Experimental results

Experiments find that Zn3As2 (I41cd) has a formation enthalpy of -136 kJ/mol.

Experiment gives Ir4(CO)12 (P31, 298 K) a formation enthalpy of -1820 kJ/mol.

Experiment gives LaCl3 (P63/m, 298 K) a formation enthalpy of -1070 kJ/mol.

Experiment gives NaF (Fm-3m, 298 K) a formation enthalpy of -575 kJ/mol.

Experiments find that RbAuCl4 (C2/c) has a formation enthalpy of -614 kJ/mol.

Experiments find that ThIr2 (Fd-3m, by high-temperature direct synthesis calorimetry) has a formation enthalpy of -234 kJ/mol.

Experiment gives NaBF4 (Cmcm, 298 K) a formation enthalpy of -1840 kJ/mol.

Experiments find that AmO2 (Fm-3m, 298 K) has a formation enthalpy of -932 kJ/mol.

Experiments find that BaCl2 (Pnma) has a formation enthalpy of -855 kJ/mol.

Experiments find that Er0.62Yb0.38PO4 (I41/amd, 298 K) has a formation enthalpy of -1960 kJ/mol.

Experiments find that MnCl2 (R-3m, 298 K) has a formation enthalpy of -481 kJ/mol.

Experiment gives HfB2 (P6/mmm, 298 K) a formation enthalpy of -323 kJ/mol.

Experiment gives HgS (F-43m, 298.15 K) a formation enthalpy of -47 kJ/mol.

Experiment gives Cu2Sb (P4/nmm) a formation enthalpy of -12 kJ/mol.

Experiment gives MnAl6 (Cmcm) a formation enthalpy of -87 kJ/mol.